First-principles data

Task: estimate the r2SCAN+rVV10 result for AgGaSe2 (Pmn21).
Answer: cell volume per atom 24.8 Å^3/atom
In the lab, AgGaSe2 (I-42d) shows a volume of 24.26 Å³/atom (diffraction).

Task: estimate the r²SCAN result for BaCeO3 (Imma).
Answer: cell volume per atom 17.2 Å^3/atom
Experimentally, BaCeO3 (Pnma) has a volume of 17.02 Å³/atom (298 K, diffraction).